DFT results

When tetragonal Nd2SbO2 [I4/mmm, No. 139] is calculated with PET-OMat-S (machine-learned potential), the V/N is 22.1 A^3/atom.
When monoclinic Al2Cu [C2/m, No. 12] ((001) plane strained biaxially by +1%) is calculated with r²SCAN, the V/N is 14.3 A^3/atom. Experimentally, unstrained Al2Cu (I4/mcm) has a volume of 14.96 Å³/atom (diffraction).
When tetragonal AlPb [P4/mmm, No. 123] is calculated with GGA-PBEsol, the V/N is 24.1 A^3/atom.
When tetragonal Gd2Pd4PtHg [P4/mmm, No. 123] is calculated with r²SCAN, the V/N is 18.2 A^3/atom.